Simulation summary

According to r2SCAN+D3(BJ), Ga8TeSe7 (P3m1) (ε_[11-20] = +1.5%, uniaxial) (remark: without LO-TO splitting) has a highest Γ-point phonon frequency of 305 cm⁻¹.

At the HSE06 hybrid DFT level, Cu2LaMg (Fm-3m) (+1.2% (111) biaxial strain) (remark: without LO-TO splitting) shows a highest Γ-point phonon frequency of 216 cm⁻¹.

According to r2SCAN+rVV10, NH4VO3 (Pbcm) (remark: has imaginary modes; without LO-TO splitting) has a highest Γ-point phonon frequency of 3423 cm⁻¹.

According to r2SCAN meta-GGA, CdS (cadmium sulphide) (R3m) (remark: without LO-TO splitting) has a highest Γ-point phonon frequency of 295 cm⁻¹. Experimentally, CdS (F-43m) has a highest zone-centre phonon of 246 cm⁻¹ (film, 4.1 nm, 100 K, in situ resonant Raman).